DFT results

DFT-PBEsol run on rhombohedral barium titanate (remark: doubtful) finished: longest Ti–neighbour distance in the first coordination sphere = 2.107 Å
DFT-r2SCAN run on AlPt (space group R-3m) finished: minimum optical phonon frequency ω_min at the Γ point (imaginary modes negative) = 164.6 cm^-1
rSCAN run on nickel bromide, 2D form finished: maximum local spin moment = 1.535 Bohr magnetons
DFT (LDA) run on NaYS2 (space group R-3m) finished: volume per atom = 21.2 Å³ per atom [measured: volume = 22.49 Å³/atom (302 K, diffraction)]
r2SCAN+rVV10 run on cesium dititanate (space group R-3m) finished: D_calc = 4.19 g cm⁻³, energy above the lowest-energy combination of other phases = 104 meV atom⁻¹, cohesive energy per atom = 5.70 eV atom⁻¹
r2SCAN+rVV10 run on Ge2ClF3 (space group P-3m1) finished: D_calc = 3.78 g cm⁻³, cohesive energy per atom = 3.86 eV atom⁻¹
DFT-r2SCAN run on Hf2Mn3N4 (space group Cm) finished: volume per atom = 12.3 Å³ per atom
WC run on AlB2-type titanium diboride, -1.5% biaxial strain in the (0001) plane finished: volume per atom = 8.3 Å³ per atom [measured: unstrained TiB2 (P6/mmm): volume = 8.55 Å³/atom (diffraction)]